Task: estimate the GFN1-xTB (tight binding) result for zinc-blende Si0.5Ge0.5 (#216) (-0.8% biaxial strain in the (001) plane).
Answer: E_strain 1.115 meV per atom and mean biaxial stress (tension positive) -0.962 GPa

Q: What does vdW-DF-cx give for delta-TiCu (#123)?
A: The mean atomic volume is 13.8 A^3/atom.
Measurements on it find a volume of 14.08 Å³/atom (diffraction).

Task: estimate the DFT (r2SCAN) result for TbOsGa3 (#221) (remark: 4f levels left out).
Answer: calculated band gap 0.00 eV

Task: estimate the DFT-PBEsol result for aluminum diboride (#191).
Answer: calculated band gap 0.00 eV

Q: What does DFT (r2SCAN) give for Th3Ir3Pd2 (#63)?
A: The ρ is 14.67 g cm⁻³, the decomposition energy ΔE_d (compound minus competing phases) is -2 meV per atom, the E_coh per atom is 6.91 eV/atom and the N(E_F) is 0.40 per eV per atom.

Q: What does DFT (r2SCAN) give for TiNb2CN2 (#139)?
A: The calculated band gap is 0.00 eV.

Q: What does an independent-particle absorption spectrum (r²SCAN+rVV10, shifted to HSE06's gap) give for Li11Si6As5Te22 (#1) (gap: HSE06, wavelength: 589, thickness: 30)?
A: The calculated absorption onset offset E_onset − E_g is 0.09 eV, the n at 589 nm is 4.86 and the birefringence at 589 nm is 0.529.

Q: What does AM05 give for cesium auride (#221)?
A: The mean atomic volume is 36.7 A^3/atom.
Experimentally, it has a volume of 38.60 Å³/atom (293 K, diffraction).

Q: What does DFT-PBEsol give for beta-SrCN2 (R-3m) (-0.8% biaxial strain in the (0001) plane)?
A: The lowest ω_opt(Γ) (< 0 if imaginary) is 206.8 1/cm.

Q: What does DFT (r2SCAN) give for Zn4BAsO4 (#82)?
A: The indirect-exciton binding energy E_b with phonon screening included is 0.0065 eV, the E_B of the lowest-lying exciton with ionic screening included is 0.0065 eV, the lowest-exciton radius r_exc including lattice polarization is 53.6 Å, the relative lowering of the ground-state exciton binding energy by lattice polarization is 86 % and the phonon energy ħω below which 90% of the lattice screening arises is 108 meV.

Q: What does DFT (r2SCAN) give for Ta4VSb4 (I4/m)?
A: The ρ is 11.23 g cm⁻³, the E_coh per atom is 5.35 eV/atom and the N(E_F) is 0.481 per eV per atom.

Q: What does hybrid DFT (HSE06) give for KLiHgS2 (#119)?
A: The calculated smallest direct band-gap energy E_g,dir is 1.98 eV, the ρ is 4.38 g cm⁻³ and the decomposition energy ΔE_d (compound minus competing phases) is 20 meV per atom.

Q: What does hybrid DFT (HSE06) give for ordered LiTa0.5Nb0.5S3 (#146)?
A: The calculated band gap is 1.66 eV.

Task: estimate the DFT-PBEsol result for MgZnGa3AlO8 (R3m).
Answer: electron effective mass m* 0.28 m_0

Task: estimate the DFT (LDA) result for GaAl2N3 (I4/mmm) (-0.75% biaxial strain in the (100) plane).
Answer: mean atomic volume 8.4 A^3/atom

Task: estimate the DFT-PBE result for HInO2 (Pmn21).
Answer: electron effective mass m* 0.24 m_0

Q: What does r²SCAN linear response give for KFe2Se3 (Cmcm) (transition: Néel)?
A: The paramagnetic Curie temperature θ_p from linear-response theory is -1313 K, the linear-response magnon bandwidth W is 280 meV and the spin-wave velocity (linear response) is 87.8 km/s.

Task: estimate the r²SCAN+U result for Li4CoFe2O7 (#5).
Answer: heat of formation -1.76 eV/atom

Q: What does r²SCAN+U give for Sr2CoFeO6 (#139)?
A: The ρ is 5.62 g cm⁻³ and the N(E_F) is 0.12 per eV per atom.

Task: estimate the r²SCAN+U result for V3O4 (#74).
Answer: magnetic moment 0.26 μB per atom

Task: estimate the DFT-PBEsol result for L12 trititanium aluminide.
Answer: v_L (polycrystal) 6.979 km/s, polycrystalline shear wave velocity 4.018 km/s and θ_D^el 527.1 K
Experiment gives Ti3Al (P63/mmc) a Debye temperature of 495 K (polycrystal, calorimetric, specific heat).

Task: estimate the DFT-PBE result for the (101) K2Au surface (#140) (remark: perhaps lowered by a distortion).
Answer: surface energy γ 0.14 J/m2

Q: What does DFT-PBEsol give for VMoN (#109)?
A: The heat of formation is -0.73 eV/atom.

Q: What does r²SCAN+rVV10 with independent particles and HSE06's gap, at long wavelengths give for KAuS2 (#12) (gap: HSE06, wavelength: 450, thickness: 500)?
A: The long-wavelength refractive index (IPA) is 2.40 and the independent-particle birefringence Δn in the long-wavelength limit is 1.033.